Simulation summary

r²SCAN run on TlIn(CO₃)₂ in C2/c, #15 finished: elastic constant (C11) = 103 GPa, elastic constant (C12) = 79.7 GPa, elastic constant (C13) = 29.3 GPa, elastic constant (C22) = 142 GPa, elastic constant (C23) = 22.1 GPa, elastic constant (C33) = 69.4 GPa
r²SCAN+rVV10 run on CuAu-ordered InAlAs2 in P-4m2 finished: elastic constant (C11) = 124 GPa, elastic constant (C12) = 29.6 GPa, elastic constant (C13) = 52.8 GPa, elastic constant (C33) = 98.4 GPa, elastic constant (C44) = 46.3 GPa, elastic constant (C66) = 23.8 GPa
r²SCAN run on VMo₄Al in C2/m, #12 finished: permittivity at 633 nm (ε1) = 2.8, permittivity at 633 nm (ε2) = 33
r²SCAN+rVV10 run on Sr₃Ir₂Sb₄ in C2/m, #12 finished: permittivity at 633 nm (ε1) = 1.6, permittivity at 633 nm (ε2) = 13
HSE06 + spin-orbit coupling run on In0.1875Al0.125Ga0.6875N/AlN on GaN(0001) finished: electron barrier from the first layer into the second = 1.727 eV, calculated first layer's gap = 2.760 eV, calculated second layer's gap = 5.080 eV
HSE06 run on Nb6NiPt in Pm-3 finished: volume = 16.6 Å³ per atom
r²SCAN+U run on Ba₂V(BO₃)₂ in C2/m, #12 finished: Curie Weiss temperature = -6.8 K
HISS run on Cs₂GeCl₅Br in I4mm, #107 (remark: without LO-TO splitting) finished: highest zone-center phonon = 320 cm⁻¹
r²SCAN+U shifted to the HSE06 gap run on BaV2F6 in P-31m finished: onset of direct absorption at 1 per μm = 5.01 eV, calculated onset above band gap = 1.57 eV, onset of direct absorption at 10 per μm = 5.98 eV, direct absorption at 589 nm = 0.00 per μm, efficiency of an ideal solar cell 0.5 μm thick by direct absorption = 0.0 %
HSE06 run on KLaO2 in P63/mmc, at 10 GPa finished: bulk modulus = 113 GPa
r²SCAN run on ordered BaMg₀.₅Zn₁.₅Ga₂ in P-4m2, #115 finished: volume = 22.8 Å³ per atom
r²SCAN+rVV10 run on CoTa2S6 in R-3m (remark: the magnetic order is undecided) finished: largest atomic moment = 0.09 μB, magnetisation = 0.01 T, size of the spin polarisation at Fermi level = 3 %, lead of parallel spins over the best other order = 0.0 meV per magnetic atom
r²SCAN and r²SCAN+rVV10 run on Sb₂S₃ in C2/m, #12 finished: highest polar longitudinal frequency = 352 cm-1
r²SCAN+rVV10 with HSE06 band edges run on zinc-blende AlSb, point defect Be_Al finished: transition level above valence band (0/-1) = 0.06 eV, transition level below conduction band (0/-1) = 1.71 eV
r²SCAN+U run on KNpSnBr₆ in P-31c, #163 finished: energy above hull = 29 meV/atom, density = 4.13 g/cm³
r²SCAN run on NaLiTi₃O₇ in Fmmm, #69 finished: energy above hull = 0.0 meV/atom, cohesive energy = 6.12 eV/atom, density = 3.60 g/cm³; vs measured: density = 3.577 g/cm³ (orthorhombic Fmmm, X-ray diffraction)
r²SCAN+rVV10 run on Tl₄Pu₃TiS₈ in R-3m, #166 finished: electron effective mass = 9.50 electron masses
r²SCAN run on CaPt₂Al₄ in Pnma, #62 finished: unscreened plasma energy of free electrons = 4.26 eV, least unscreened plasma energy over polarisations = 2.22 eV, lowest plasmon = 16.09 eV, plasmonic quality −ε1/ε2 at 633 nm = 1.1, sunlight absorbed by an opaque piece = 32 %, daylight through a 10 nm film = 40 %
r²SCAN50 run on ordered ZnS₀.₄Se₀.₆ in Imm2, #44, [010] axis strained uniaxially by -1.2% finished: calculated band gap = 5.33 eV; vs measured: ZnS0.4Se0.6 (alloy, F-43m): band gap = 2.83 eV (film, optical transmittance)
r²SCAN run on Sc₈Co₂Al in C2/m, #12 finished: largest spin moment within a sphere = 0.74 μB
r²SCAN run on ScCuAl in P-62m, #189 finished: interband ε2 (3 eV) = 10, interband ε2 (5 eV) = 9.5
r²SCAN-L run on ordered PtS₁.₅Se₀.₅ in Cm, #8, 2D sheet, 2-layer finished: calculated band gap = 1.00 eV
r²SCAN+rVV10 run on Ba₂NiNpS₅ in Cmc2₁, #36 finished: volume = 25.6 Å³ per atom
r²SCAN+rVV10 run on Ba2GaBi3 in Pmm2 finished: wavelength (dip in reflectance) = 670 nm, reflectance (dip in reflectance) = 39 %
SG4 run on GaAl3P2Bi2 in R3m, +0.75% biaxial strain in the (0001) plane finished: energy relative to the unstrained cell = 0.951 meV/atom, mean in-plane stress, positive in tension = 0.828 GPa
PET-MAD-S 1.6 (machine-learned potential) run on KGaS2 in C2 finished: shear modulus (Hill average) = 7.34 GPa, Young's modulus (Hill average) = 19.27 GPa, Poisson's ratio (Hill average) = 0.313, longitudinal speed of sound in a polycrystal = 3.395 km/s, transverse speed of sound in a polycrystal = 1.772 km/s, elastic Debye temperature = 188.5 K
r²SCAN+rVV10 run on Ra3TiS5 in I4/mcm, at 300 K finished: cubic forces at classical thermal displacements percent of harmonic = 18, four phonon percent of heat carrying phonons scattering = 12, tunnelling percent of conductivity = 18
r²SCAN run on LaMgNiCd in Cmc21 finished: states at the Fermi level per eV per atom of its element (La 5d) = 0.88, states at the Fermi level per eV per atom of its element (La 4f) = 0.093, states at the Fermi level per eV per atom of its element (Ni 3d) = 0.36, states at the Fermi level per eV per atom of its element (Cd 4d) = 0.010
r²SCAN run on ZrTi₂Zn₃ in P4/mmm, #123 finished: shear modulus = 54.1 GPa, Young's modulus = 140 GPa, Poisson ratio = 0.29, density = 6.52 g/cm³, hydrostatic bulk modulus = 114 GPa, universal anisotropy index = 3.1
r²SCAN with HSE06's shift run on glassy Hf₂₁.₄Y₁₁.₄La₂.₉O₆₄.₃ (remark: a learned potential made the glass) finished: calculated Tauc gap = 5.422 eV, refractive index at 633 nm = 2.066
r²SCAN run on Ba₃Bi₂(PO₄)₄ in C2/c, #15 finished: vibrational free energy (50 K) = 78 meV/atom, vibrational free energy (100 K) = 76 meV/atom, vibrational free energy (200 K) = 63 meV/atom, vibrational free energy (298 K) = 44 meV/atom, vibrational free energy (600 K) = -49 meV/atom, vibrational free energy (1000 K) = -226 meV/atom
r²SCAN+rVV10 run on ZrSe₃(001) on TaON(100) finished: work of separation = 0.317 J/m², shortest distance across = 2.99 Å, interface dipole = -0.334 eV